{"compound": "lithium terbium oxide (Li₂TbO₂)", "space_group": "I4/mmm", "method": "r²SCAN", "density [g/cm³]": 7.02, "energy above competing phases [meV/atom]": 382, "states at Fermi level [per eV per atom]": 0.15}
{"compound": "ordered Cs₀.₅Na₀.₅Co₂As₂", "space_group": "P4/mmm", "method": "PBEsol", "density [g/cm³]": 6.21, "states at Fermi level [per eV per atom]": 0.38}
{"compound": "lanthanum yttrium iridium chloride (LaY₂IrCl₃)", "space_group": "P2₁/m", "method": "r2SCAN+rVV10", "density [g/cm³]": 5.23, "cohesive energy [eV/atom]": 5.36, "states at Fermi level [per eV per atom]": 0.376}
{"compound": "Sc2OsAg", "space_group": "Fm-3m", "method": "r²SCAN", "density [g/cm³]": 9.07, "energy above competing phases [meV/atom]": 77, "cohesive energy [eV/atom]": 5.15, "states at Fermi level [per eV per atom]": 0.58}
{"compound": "potassium lanthanum vanadium oxide (KLaVO₄)", "space_group": "P4/nmm", "method": "r2SCAN+rVV10", "density [g/cm³]": 4.84, "energy above competing phases [meV/atom]": 100, "cohesive energy [eV/atom]": 6.02}
{"compound": "yttrium gold germanide (YAuGe)", "space_group": "P6₃mc", "observed": "a = 4.406, c = 7.301 Å (single crystal, 295 K, single-crystal X-ray diffraction)", "method": "PBEsol", "density [g/cm³]": 9.781, "mean distance to the nearest neighbour [Å]": 2.727, "lattice constant a [Å]": 4.413, "lattice constant c [Å]": 7.218, "mean distance from the Y site to its 14 nearest neighbours [Å]": 3.199}
{"compound": "NdNiGa₂ intermetallic", "space_group": "Cmmm", "method": "PBE", "density [g/cm³]": 7.37, "energy above competing phases [meV/atom]": -28, "states at Fermi level [per eV per atom]": 0.62}
{"compound": "CaO2H2", "space_group": "Pnma", "observed": "CaO2H2 (P-3m1): density 2.23 g/cm³ (298 K), cohesive energy 2097.9 kJ/mol (298.15 K, enthalpy of atomisation at 298 K)", "method": "PBE", "density [g/cm³]": 2.06, "energy above competing phases [meV/atom]": 9, "cohesive energy [eV/atom]": 4.41}
{"compound": "Cu2Mn3O8", "space_group": "C2/m", "observed": "density 5.23 g/cm³ (monoclinic, single crystal, directly measured density, not X-ray)", "method": "r2SCAN+rVV10", "density [g/cm³]": 5.43, "energy above competing phases [meV/atom]": 17, "cohesive energy [eV/atom]": 4.85}
{"compound": "Li₂VO₆As", "space_group": "Pna2₁", "method": "r2SCAN+U", "density [g/cm³]": 3.65, "energy above competing phases [meV/atom]": 13}
{"compound": "GaCuSiSe₄", "space_group": "I4̄", "observed": "GaCuSiSe4 (tetragonal): density 4.74 g/cm³", "method": "r2SCAN+rVV10", "density [g/cm³]": 5.09, "cohesive energy [eV/atom]": 3.77}
{"compound": "cesium platinum telluride (Cs₆PtTe₂)", "space_group": "Fm3̄m", "method": "r2SCAN+rVV10", "density [g/cm³]": 5.07, "energy above competing phases [meV/atom]": 99, "cohesive energy [eV/atom]": 2.53}
{"compound": "HClO", "space_group": "Cmc2₁", "method": "r2SCAN+rVV10", "density [g/cm³]": 1.99, "energy above competing phases [meV/atom]": 188, "cohesive energy [eV/atom]": 2.59}
{"compound": "Li2AgPb", "space_group": "F-43m", "method": "r²SCAN", "density [g/cm³]": 7.28, "energy above competing phases [meV/atom]": -15, "states at Fermi level [per eV per atom]": 0.27}
{"compound": "Hf₂SiS₆", "space_group": "P3̄1m", "method": "r2SCAN+D4", "density [g/cm³]": 4.88, "energy above competing phases [meV/atom]": 128}
{"compound": "B2 PtSc", "space_group": "Pm3̄m", "observed": "a = 3.268 Å", "method": "PBEsol", "density [g/cm³]": 11.48, "mean distance to the nearest neighbour [Å]": 2.826, "lattice constant a [Å]": 3.263, "mean distance from the Pt site to its 8 nearest neighbours [Å]": 2.826}
{"compound": "lutetium niobium oxide (Lu₄Nb₂O₁₁)", "space_group": "P2", "method": "r²SCAN", "density [g/cm³]": 8.21, "cohesive energy [eV/atom]": 7.06}
{"compound": "LiSbF₆", "space_group": "P3̄1c", "method": "PBE", "density [g/cm³]": 3.57, "energy above competing phases [meV/atom]": 13, "cohesive energy [eV/atom]": 3.90}
{"compound": "gadolinium tungsten oxide (Gd₂WO₆)", "space_group": "P2/c", "method": "r²SCAN", "density [g/cm³]": 8.25, "cohesive energy [eV/atom]": 6.90}
{"compound": "yttrium rhodium silicide (Y₄Rh₄Si₇)", "space_group": "Cmcm", "method": "r²SCAN", "density [g/cm³]": 6.03, "energy above competing phases [meV/atom]": 39, "cohesive energy [eV/atom]": 5.76, "states at Fermi level [per eV per atom]": 0.37}
{"compound": "Zn3VSiN5", "space_group": "P21", "method": "r²SCAN", "density [g/cm³]": 5.22, "energy above competing phases [meV/atom]": 12, "cohesive energy [eV/atom]": 4.50}
{"compound": "lithium copper sulfide (Li₄Cu₇S₇)", "space_group": "P3m1", "method": "r²SCAN", "density [g/cm³]": 4.24, "cohesive energy [eV/atom]": 3.66, "states at Fermi level [per eV per atom]": 0.402}
{"compound": "Bi2O3", "space_group": "P21/m", "observed": "Bi2O3 (bismite, P21/c): density 9.37 g/cm³; Bi2O3 (monoclinic, P21/c): cohesive energy 3.573 eV per atom (0 K)", "method": "r2SCAN+rVV10", "density [g/cm³]": 9.70, "cohesive energy [eV/atom]": 4.03}
{"compound": "cadmium chloride (CdCl₂)", "space_group": "C2/m", "observed": "CdCl2 (R-3m): density 4.05 g/cm³ (given as relative density)", "method": "r2SCAN+D4", "density [g/cm³]": 4.08, "energy above competing phases [meV/atom]": 11}
{"compound": "Sc₄Hf₃Os₅ intermetallic", "space_group": "P4/mmm", "method": "r²SCAN", "density [g/cm³]": 12.50, "energy above competing phases [meV/atom]": 19, "cohesive energy [eV/atom]": 6.91, "states at Fermi level [per eV per atom]": 0.13}
{"compound": "AlRu intermetallic", "space_group": "P6₃/mmc", "observed": "AlRu (CsCl type (B2), Pm-3m): density 7.87 g/cm³ (theoretical density)", "method": "PBEsol", "density [g/cm³]": 7.748, "mean distance to the nearest neighbour [Å]": 2.549, "lattice constant a [Å]": 2.855, "lattice constant c [Å]": 7.777, "mean distance from the Ru site to its 12 nearest neighbours [Å]": 2.702}
{"compound": "chalcopyrite CuBS₂", "method": "r2SCAN+rVV10", "density [g/cm³]": 4.12, "cohesive energy [eV/atom]": 4.61}
{"compound": "HfNi₃Al₂ intermetallic", "space_group": "P6₃/mmc", "method": "r²SCAN", "density [g/cm³]": 8.45, "cohesive energy [eV/atom]": 5.23, "states at Fermi level [per eV per atom]": 0.55}
{"compound": "Cr2Mn3Ni9P7", "space_group": "P-6", "method": "r²SCAN", "density [g/cm³]": 6.96, "cohesive energy [eV/atom]": 4.41, "states at Fermi level [per eV per atom]": 0.432}
{"compound": "Ti₃Ru₅ intermetallic", "space_group": "Im3̄m", "method": "PBEsol", "density [g/cm³]": 9.611, "mean distance to the nearest neighbour [Å]": 2.631, "lattice constant a [Å]": 6.075, "mean distance from the Ru site to its 8 nearest neighbours [Å]": 2.631}
{"compound": "Li2GeO3", "space_group": "C2/c", "observed": "Li2GeO3 (Cmc21): density 3.53 g/cm³ (294 K)", "method": "LDA", "density [g/cm³]": 4.60}
{"compound": "Li₂In₃ intermetallic", "space_group": "P4/m", "method": "r²SCAN", "density [g/cm³]": 5.62, "energy above competing phases [meV/atom]": 47, "cohesive energy [eV/atom]": 2.35, "states at Fermi level [per eV per atom]": 0.30}